First-principles data

formula, symmetry, system, lab value, theory, remark, result
RhPdPt4, Fddd, -, -, DFT-r2SCAN, -, unscreened plasma frequency 5.61 eV; Fermi-surface rms average of vF 3.57 ×10⁵ m/s; λ × ρ0 6.59 ×10⁻¹⁶ Ω m²; smallest intraband plasma frequency 5.17 eV; maximum plasma frequency 6.25 eV; resistivity × MFP along the best axis 5.52 ×10⁻¹⁶ Ω m²
Ge2S3Se, Cm, -, -, rVV10, -, mean separation ⟨d⟩ between sulfur and its 2 closest neighbors 2.274 angstrom
KBePO4, Pna21, -, -, DFT-r2SCAN, -, heat of formation -2.7 eV atom⁻¹
IGZO, P2/m, "Hf at the In position next to the Zn vacancy, compositionally ordered alloy", -, DFT-HSE06, -, binding energy for Fermi level in the middle of the gap (energy released on pairing) 0.92 eV; binding energy for Fermi level at the conduction band minimum (energy released on pairing) 0.92 eV
Pd2Ni2Zr2HfAs4, Pm, -, -, DFT-r2SCAN, -, partial DOS of Hf 5d states at EF per eV and Hf atom 0.20; partial DOS of Zr 4d states at EF per eV and Zr atom 0.19; partial DOS of Ni 3d states at EF per eV and Ni atom 0.13; partial DOS of Pd 4d states at EF per eV and Pd atom 0.069; partial DOS of As 4s states at EF per eV and As atom 0.004; partial DOS of As 4p states at EF per eV and As atom 0.061
zirconium zinc germanide ZrZnGe2, P4/nmm, -, -, DFT-r2SCAN, -, ε2^inter(0.5 eV) 66; ε2^inter(0.75 eV) 47; ε2^inter(1 eV) 30; ε2^inter(1.25 eV) 28; ε2^inter(1.5 eV) 32; ε2^inter(2 eV) 27
LaYTe3, Cmcm, "interstitial Y, in the growth that favours it most", -, r2SCAN+rVV10 with HSE06 band edges, further charges may be stable, defect formation energy at mid-gap 1.00 eV
Ta9Te8, P1, -, -, DFT-r2SCAN, -, mean atomic volume 24 Å3/atom
LaMgIn3, I-4m2, -, -, DFT-r2SCAN, -, ε2^inter(0.5 eV) 54; ε2^inter(0.75 eV) 37; ε2^inter(1 eV) 31; ε2^inter(1.25 eV) 25; ε2^inter(1.5 eV) 22; ε2^inter(2 eV) 26
berndtite (tin disulfide), P-3m1, calculated at 300 K, -, r2SCAN+rVV10, -, "median vg (heat carriers, lowest-κ direction) 1.5 km/s; median lifetime of the phonons responsible for heat conduction along the hardest heat-flow direction 80 ps"
intermetallic Sr3CuAg, C2/m, -, -, DFT-r2SCAN, -, unscreened plasma frequency 2.70 eV; Fermi-surface rms average of vF 3.89 ×10⁵ m/s; λ × ρ0 28.0 ×10⁻¹⁶ Ω m²; smallest intraband plasma frequency 2.18 eV; maximum plasma frequency 3.11 eV; resistivity × MFP along the best axis 21.8 ×10⁻¹⁶ Ω m²
intermetallic RhSn2, I4/mcm, "Cd at the Sn position, 1/16 substitution", -, DFT-r2SCAN, -, lattice parameter a 6.447 angstrom; c-axis length 5.677 angstrom; mean dopant–neighbour distance over the 15 closest atoms 3.224 angstrom; atomic volume change ΔΩ/Ω0 -0.178 %
MnFeNi6, P4/mmm, +2.4% shear strain between [110] and [001], -, MACE-MPA-0 (machine-learned potential), -, strain energy 2.646 meV/atom; shear stress component 3.127 GPa
ZrTi2C2, R-3m, -, -, DFT-r2SCAN, elastically unstable, density 5.21 g/cm³
rubidium potassium mercury fluoride Rb2KHgF6, P-1, -, -, DFT-r2SCAN, -, hull distance 0.0 meV/atom; E_coh 3.15 eV atom⁻¹; density 4.53 g/cm³; E_form (SOC) -2.342 eV atom⁻¹
calcium nickel nitride, P4/mmm, -, CaNiN (P42/mmc): volume = 14.98 Å³/atom (diffraction), DFT-r2SCAN, -, mean atomic volume 15 Å3/atom
I4/mcm Hf2Si(101) on I41md NbAs(001), -, -, -, r2SCAN+rVV10, -, closest atomic contact across the interface 2.48 angstrom
Ga2TeSe2, I4_1md, "Se vacancy, at the allowed chemical potentials that minimize its formation energy", -, r2SCAN+rVV10 with HSE06 band edges, -, "E_f(q = +2, EF = E_VBM) 1.02 eV; E_f(q = +1, EF = E_VBM) 2.23 eV; E_f(q = 0, EF = E_VBM) 1.62 eV; E_f(q = -1, EF = E_VBM) 3.27 eV; E_f(q = -2, EF = E_VBM) 4.99 eV"
LaYCu2O2Te2, P4mm, -, -, r2SCAN shifted to the HSE06 gap, -, calculated absorption threshold measured from the band-gap energy 0.42 eV; photon energy at which the direct absorption coefficient reaches 10 μm⁻¹ 3.42 eV; direct-transition absorption coefficient α(589 nm) 0.00 per μm; ideal PCE at 0.5 μm absorber thickness (direct transitions only) 11.0 %
Ti6Hf3CN2, C2/m, -, -, DFT-r2SCAN, -, heat of formation -0.9 eV atom⁻¹
ytterbium silver molybdenum oxide YbAgMo2O8, I-4, -, -, DFT-r2SCAN, -, magnetization M 0.1 μB/atom
copper(I) tetracyanoborate, P-43m, "(111) plane strained biaxially by +2.4%, remaining dimensions unchanged", -, N12, -, minimum optical phonon frequency ω_min at the Γ point (imaginary modes negative) 109.3 cm^-1; one-third of the trace of the high-frequency dielectric tensor 2.834; zero-frequency electronic refractive index (directional average) 1.683; Δn (ne − no) -0.006
ordered InAs0.75P0.25, P-43m, As-on-In antisite defect, -, r2SCAN+rVV10 with HSE06 band edges, -, (+2/+1) charge transition level above the VBM 0.28 eV; (+2/+1) charge transition level below the CBM 0.37 eV; (+1/0) charge transition level above the VBM 0.64 eV; (+1/0) charge transition level below the CBM 0.02 eV
intermetallic TaHfW2, Fm-3m, -, -, HSEsol, -, calculated band gap 0.0 eV
cesium hexachloroplumbate(IV), Fm-3m, -, -, r2SCAN+rVV10, -, pressure derivative of the band gap -125 meV/GPa; calculated band gap volume deformation potential 1.93 eV; calculated V(∂Eg^dir/∂V) 1.93 eV; hydrostatic bulk modulus 15.5 GPa
zirconium tin selenide ZrSn2Se4, Pbam, -, -, DFT-r2SCAN, -, G-modulus 7 GPa; tensile modulus 19 GPa
strontium iridium copper germanide SrIrCuGe2, I-4m2, -, -, DFT-r2SCAN, -, reflectance at 450 nm 43 %; reflectance at 550 nm 31 %; reflectance at 633 nm 41 %; reflectance at 650 nm 48 %
MgH4C4O6, C2/c, conduction-band electrons, -, r2SCAN+SOC, -, thermoelectric power at 300 K and a carrier density of 1e+18 cm⁻³ -721 μV K⁻¹; thermoelectric power at 300 K and a carrier density of 1e+19 cm⁻³ -522 μV K⁻¹; thermoelectric power at 300 K and a carrier density of 1e+20 cm⁻³ -324 μV K⁻¹; thermoelectric power at 300 K and a carrier density of 1e+21 cm⁻³ -126 μV K⁻¹
lithium terbium selenide LiTbSe2, R-3m, F at the Se position, -, DFT-HSE06, further charges may be stable; 4f levels left out, (+1/0) charge transition level above the VBM 2.29 eV; (+1/0) charge transition level below the CBM 0.01 eV
AlKOS, Cmce, (010) surface, -, r2SCAN+rVV10, -, semilocal ionisation potential IP = E_vac − EV 4.15 eV; surface electron affinity at the semilocal level 0.40 eV
intermetallic Ti4FeRh3, P4/mmm, -, -, DFT-r2SCAN, -, magnetization M 0.0 μB/atom
calcium copper hafnium sulfide Ca2Cu2HfS5, C2/m, calculated at 300 K, -, DFT-r2SCAN, -, lattice thermal conductivity κL of an individual 100 nm crystallite along the a axis 0.96 W/m-K; κL along b in a single 100 nm grain 2.3 W/m-K; intragrain lattice thermal conductivity along c for a grain size of 100 nm 0.90 W/m-K